DFT results

Formula  Space group  System  Theory  Remark  Result  measured
K2PdP2  Cmcm  -  r2SCAN  -  calculated minimum vertical gap between the valence and conduction bands 1.23 eV  -
hexagonal diamond Si  P63/mmc  +0.75% shear strain between [1-100] and [11-20]  WC  -  lowest ω_opt(Γ) (< 0 if imaginary) 91.21 1/cm  -
beta-beryllium oxide  -  +2.25% shear deformation between [100] and [001]  SevenNet-l3i5 (machine-learned potential)  -  strain energy per atom 1.462 meV per atom; shearing stress 2.851 GPa  -
cubic boron nitride  -  +3.6% [001] uniaxial strain  HSE06@PBE  -  calculated energy gap 5.47 eV  unstrained BN (zincblende, F-43m): band gap 6.4 eV (300 K)
Rb2AgAuTe2  P2/m  -  HSE06  -  calculated minimum vertical gap between the valence and conduction bands 1.83 eV  -
Bi2Te2S  -  two-dimensional (2D) nanosheet  HSE06@PBE  -  calculated Eg^dir 1.713 eV  -
L10 FeNi  P4/mmm  at 1.5 GPa  LDA  -  magnetic moment 1.44 μB/atom  FeNi (alloy, Fm-3m) at ambient pressure: saturation moment per atom 1.64 μB (magnetic induction)
CsCuSe  P63/mmc  -  optB86b-vdW  -  calculated energy gap 0.34 eV  -
Ge2SSe3  C2  [001] axis strained by +1.6%, remaining dimensions unchanged  r2SCAN  -  static dielectric constant κ 8.8  -
wurtzite boron phosphide  P63mc  -  CHGNet 0.3.0 (machine-learned potential)  -  average volume per atom 11.7 Å3/atom  BP (F-43m): volume 11.68 Å³/atom (diffraction)
Sr2AlNbO6 (strontium aluminum niobate)  Fm-3m  -  r²SCAN+rVV10  -  calculated minimum vertical gap between the valence and conduction bands 3.50 eV  -
Ir3Au2B2  P-4m2  -  r2SCAN  -  average volume per atom 13.2 Å3/atom  -
Ge5Si7  P3m1  -  PBEsol  doubtful: the gap is so narrow that the bands may be inverted  effective mass of electrons 0.24 m₀  -
Cs2MnO3  C2/c  -  r²SCAN+U  -  min(E_non-FM) − EFM -56 meV per magnetic atom  -
KIO3  I23  -  HSE06  -  calculated energy gap 4.07 eV  KIO3 (P1): optical gap 4.02 eV (single crystal, 298 K, optical absorption edge)
LiCuZr2S4  P2/m  -  PBEsol  -  magnetic moment 0.00 μB/atom  -